DFT results

crystal & space group & system & theory & remark & result & experiment \\
\hline
2H-SiC & P63mc & +0.5% biaxial strain in the (10-10) plane & DFT-PBE & - & volume 11 Å³/atom & unstrained SiC (P63mc): volume 10.34 Å³/atom (diffraction) \\
PtAlCu$_{2}$ intermetallic & I$\bar{4}$m2, tetragonal & - & MACE-MPA-0 (machine-learned potential) & - & formation energy -0.5 eV/atom & - \\
CaAu2 & Imma & - & DFT-r2SCAN & - & width of the hyperbolic range of photon energy 0.00 eV; chroma C* 7; lightness L* 79; redness a* -7; yellowness b* 1; least plasma energy over polarisations 4.58 eV & - \\
KGdSiS$_{4}$ & P2$_{1}$, monoclinic & - & DFT-r2SCAN & the magnetic order is undecided & largest atomic moment 6.98 μB; magnetisation 0.00 T; lead of parallel spins over the best other order 0.0 meV per magnetic atom & - \\
cobalt telluride CoTe & P6$_{3}$/mmc, hexagonal & double counting: fixed, kelvin: 600 & PBEsol+DMFT at 600 K with a fixed double counting, paramagnetic & - & paramagnet's gap by DMFT 0.0 eV; mass enhancement by DMFT 2.1; electronic heat capacity coefficient γ by DMFT, per formula unit 9.2 mJ/(mol K²); paramagnet's largest lasting local moment along one axis by DMFT 0.6 μB; largest instantaneous local moment along one axis by DMFT 1.49 μB & - \\
indium phosphide InP & - & at 2 GPa & DFT-PBEsol & - & hole mass (harmonic mean over directions) 0.131 m_e; shear modulus (Hill average) 32.13 GPa; Young's modulus (Hill average) 84.46 GPa; elastic constant C11 103.0 GPa; elastic constant C12 62.35 GPa & InP (F-43m) at ambient pressure: hole mass 0.56 m_e (300 K), shear modulus 33 GPa, C11 101.1 GPa (298 K), C12 56.1 GPa; InP (zincblende, F-43m) at ambient pressure: Young's modulus 92 GPa (single crystal, 300 K, any direction within (111) plane, derived from measured elastic constants, ultrasound velocity) \\
tantalum hafnium carbide TaHf$_{2}$C$_{3}$ & P$\bar{3}$m1, trigonal & - & DFT-PBEsol & - & lowest optical phonon at the zone centre (negative if imaginary) 106.0 cm⁻¹; resistivity from phonons at 300 K (in the basal plane) 18.30 μΩ cm; resistivity from phonons at 300 K (along c) 16.70 μΩ cm; electron-phonon coupling constant λ 0.447; electrons' mean free path at 300 K 7.795 nm & - \\
sodium titanium oxide Na$_{2}$TiO$_{3}$ & Cc, monoclinic & - & DFT-r2SCAN & - & density 2.67 g/cm³; cohesive energy 5.15 eV/atom & Na2TiO3 (phase not stated): density 3.19 g/cm³ \\
LiBeOF & P$\bar{3}$m1, trigonal & - & DFT-r2SCAN & - & density 2.87 g/cm³; energy above competing phases 98 meV/atom; cohesive energy 5.25 eV/atom & - \\
scheelite ZrGeO$_{4}$ & - & - & PET-OMAD-S (machine-learned potential) & - & shear modulus (Hill average) 89.52 GPa; Young's modulus (Hill average) 236.2 GPa; elastic constant C11 396.2 GPa; elastic constant C12 171.2 GPa; elastic constant C13 133.0 GPa; elastic constant C33 314.4 GPa & - \\
YNiSi3 & Cmmm & - & r2SCAN+rVV10 & - & formation energy -0.7 eV/atom & - \\
LaNiCu$_{4}$ intermetallic & P$\bar{6}$m2, hexagonal & element: Ni & r2SCAN, with a core hole & - & mean Ni 2p3/2 binding energy with a core hole 852.17 eV; range of the Ni 2p3/2 binding energies over the sites 0.00 eV & - \\
LaAgOSe & P4/nmm, tetragonal & - & a Pourbaix diagram (r2SCAN, with tabulated energies of ions and oxides) & - & largest share of its atoms other than O and H that dissolve or leave as gas at pH 7 from −0.7 to 0.7 V 67 %; volume of the solids with oxygen that it turns into where it is least stable at pH 7 from −0.7 to 0.7 V, over its own 0.0; largest driving force to decompose in water at pH 7 from −0.7 to 0.7 V 0.35 eV per atom & - \\
yttrium hafnium oxide Y$_{2}$Hf$_{2}$O$_{7}$ & Cc, monoclinic & - & DFT-r2SCAN & - & formation energy -3.9 eV/atom & - \\
L12 ScGa$_{3}$ & Pm$\bar{3}$m, cubic & -0.75% biaxial strain in the (111) plane & PET-OMAD-S (machine-learned potential) & - & lowest optical phonon at the zone centre (negative if imaginary) 122.5 cm⁻¹ & - \\
Y$_{2}$PtZn intermetallic & Fm$\bar{3}$m, cubic & - & linear response in PBEsol & - & electron-phonon coupling λ 0.40 & - \\
Na5Ni3H12 & Im-3m & - & DFT-PBE & - & density 2.83 g/cm³; energy above competing phases 16 meV/atom; cohesive energy 2.50 eV/atom; states at Fermi level 0.11 per eV per atom & - \\
elpasolite Cs2NaLuCl6 & Fm-3m & - & PBEsol, harmonic & - & lowest optical phonon at Γ (negative if imaginary) by PBEsol 13 cm⁻¹; highest phonon at Γ without the LO shift by PBEsol 288 cm⁻¹; lowest phonon among the waves that double the cell (negative if imaginary) by PBEsol 19 cm⁻¹; most imaginary phonon (negative, or 0 if there is none) by PBEsol 0 cm⁻¹; top of the phonon spectrum by PBEsol 293 cm⁻¹; mean phonon frequency by PBEsol 115 cm⁻¹ & - \\
hexagonal MoP & - & - & revPBE & - & theoretical band gap 0.0 eV & band gap 0 eV (a metal, no gap) \\
FeF3 & R-3 & - & DFT-HSE06 & - & largest atomic moment 4.12 μB; magnetisation 0.00 T; lead of parallel spins over the best other order -9 meV per magnetic atom & FeF3 (R-3c): saturation magnetisation 0.004 T (300 K); FeF3 (pyrochlore, Fd-3m): ordered moment 3.32 μB (for Fe, neutron diffraction) \\
CoCuGa$_{2}$ intermetallic & Fm$\bar{3}$m, cubic & - & PET-OMat-S (machine-learned potential) & - & volume 13 Å³/atom & - \\
Th$_{3}$CSb & Cmcm, orthorhombic & - & DFT-r2SCAN & - & width of the hyperbolic range of photon energy 0.00 eV; chroma C* 7; lightness L* 76; redness a* 3; yellowness b* 7; least plasma energy over polarisations 2.16 eV & - \\
radium barium nickel oxide RaBaNi$_{2}$O$_{6}$ & Pmmn, orthorhombic & - & r2SCAN+U & - & highest vibration at Γ, without the longitudinal shift 663 cm⁻¹ & - \\
CaPd2Ga & Fm-3m & - & DFT-r2SCAN & - & density 7.71 g/cm³; cohesive energy 3.89 eV/atom; states at Fermi level 0.489 per eV per atom & - \\